Computed values

formula; space group; system; functional; remark; result; lab value
Mg2CdSc3Ta3; Fmm2; -; DFT-r2SCAN; doubtful: the average over energy may be far from the value at the Fermi level itself, and can even change the other way; electronic DOS in a window of about ±0.4 eV centered on the Fermi energy 0.597 states/eV per atom; -
TiCrN2; P-3m1; indium atom occupying a chromium lattice site (site 2 of 2), 1 in 12; DFT-PBEsol; not the ground state; "electronic DOS in a window of about ±0.4 eV centered on the Fermi energy 0.523 states/eV per atom; near-E_F spin polarization 32.70 %; total spin magnetic moment of the cell 26.22 Bohr magnetons; highest spin moment of any atom 2.399 Bohr magnetons"; -
Ag8In3; C2/m; -; r2SCAN+D3(BJ)-ATM+SOC; -; electronic DOS in a window of about ±0.4 eV centered on the Fermi energy 0.265 states/eV per atom; -
La2PdPtGe4; Amm2; 1 + 1 superlattice; AM05; -; electronic DOS in a window of about ±0.4 eV centered on the Fermi energy 0.399 states/eV per atom; -
TiRu4NiAl2; R-3m; -; DFT-PBEsol; -; electronic DOS in a window of about ±0.4 eV centered on the Fermi energy 0.704 states/eV per atom; -
4Hb-tantalum diselenide; -; gold atom occupying a tantalum lattice site (site 2 of 2), 1 in 12; rVV10; -; electronic DOS in a window of about ±0.4 eV centered on the Fermi energy 0.602 states/eV per atom; -
TiAlRu; Pmmm; 1 + 1 superlattice; rev-vdW-DF2; -; electronic DOS in a window of about ±0.4 eV centered on the Fermi energy 0.746 states/eV per atom; -
Ti2VCu; P42/mmc; -; r2SCAN+D3(BJ); -; electronic DOS in a window of about ±0.4 eV centered on the Fermi energy 0.959 states/eV per atom; -
ZrTiTa2Si8; Pmm2; lead atom occupying a titanium lattice site, 1 in 4; DFT-r2SCAN; -; electronic DOS in a window of about ±0.4 eV centered on the Fermi energy 0.351 states/eV per atom; -
Hf3Co2Ni2Si5; Pmm2; neutral Hf vacancy (site 2 of 2), 24-atom cell; r2SCAN+rVV10; -; "electronic DOS in a window of about ±0.4 eV centered on the Fermi energy 0.439 states/eV per atom; near-E_F spin polarization 2.04 %; total spin magnetic moment of the cell 2.749 Bohr magnetons; highest spin moment of any atom 1.589 Bohr magnetons"; -
CaPd4Al6; P-6m2; -; M06-SX; -; electronic DOS in a window of about ±0.4 eV centered on the Fermi energy 0.251 states/eV per atom; -
Nb3MoV8; P-4m2; -; DFT-PBEsol; -; "electronic DOS in a window of about ±0.4 eV centered on the Fermi energy 1.145 states/eV per atom; Hill shear modulus 48.18 GPa; VRH Young's modulus 134.2 GPa; highest Γ-point phonon frequency of the simulation cell 383.2 cm⁻¹; ΔH_mix relative to NbV2 (Fd-3m) and MoV2 (Fd-3m) -13.98 meV atom⁻¹; ν (Hill average) 0.392"; -
NbSi5C4Ge2; P3m1; -; vdW-DF-cx; -; electronic DOS in a window of about ±0.4 eV centered on the Fermi energy 0.297 states/eV per atom; -
tantalum disulfide (TaS2); Pa-3; -; HISS+SOC; -; electronic DOS in a window of about ±0.4 eV centered on the Fermi energy 0.591 states/eV per atom; -
Ca2PdZn4Si3; P-4m2; indium atom occupying a zinc lattice site (site 1 of 3), 1 in 12; DFT-r2SCAN; -; electronic DOS in a window of about ±0.4 eV centered on the Fermi energy 0.288 states/eV per atom; -
TaNb2CN2; P3m1; -; DFT-r2SCAN; -; electronic DOS in a window of about ±0.4 eV centered on the Fermi energy 0.300 states/eV per atom; -
Mg2LaPt2; P4/mmm; -; DFT-r2SCAN; -; electronic DOS in a window of about ±0.4 eV centered on the Fermi energy 0.500 states/eV per atom; -
In2SnGeGa2Se6; Amm2; +2.25% biaxial strain in the (001) plane; MGGAC; -; electronic DOS in a window of about ±0.4 eV centered on the Fermi energy 0.361 states/eV per atom; -
Ba4AuGa; P4/mmm; -; HISS; -; electronic DOS in a window of about ±0.4 eV centered on the Fermi energy 0.854 states/eV per atom; -
Sc5Ti3N8; R-3m; indium atom occupying a scandium lattice site (site 3 of 3), 1 in 10; DFT-PBEsol; -; electronic DOS in a window of about ±0.4 eV centered on the Fermi energy 0.267 states/eV per atom; -
Ca2Cu3InGa4; P-4m2; -; DFT-r2SCAN; -; electronic DOS in a window of about ±0.4 eV centered on the Fermi energy 0.390 states/eV per atom; -
MnGa4; Im-3m; +2% biaxial strain in the (111) plane; DFT (LDA); -; "electronic DOS in a window of about ±0.4 eV centered on the Fermi energy 0.367 states/eV per atom; highest spin moment of any atom 1.484 Bohr magnetons"; unstrained MnGa4 (cubic PtHg4 type, Im-3m): ordered moment = 0.8 μB (for Mn, 1.5 K, neutron powder diffraction)
ordered Sc4.5In1.5N; P-3m1; -; DFT-HSE06; -; electronic DOS in a window of about ±0.4 eV centered on the Fermi energy 0.685 states/eV per atom; -
TiSn3S4Te4; C2/m; -; DFT-PBEsol; -; electronic DOS in a window of about ±0.4 eV centered on the Fermi energy 0.367 states/eV per atom; -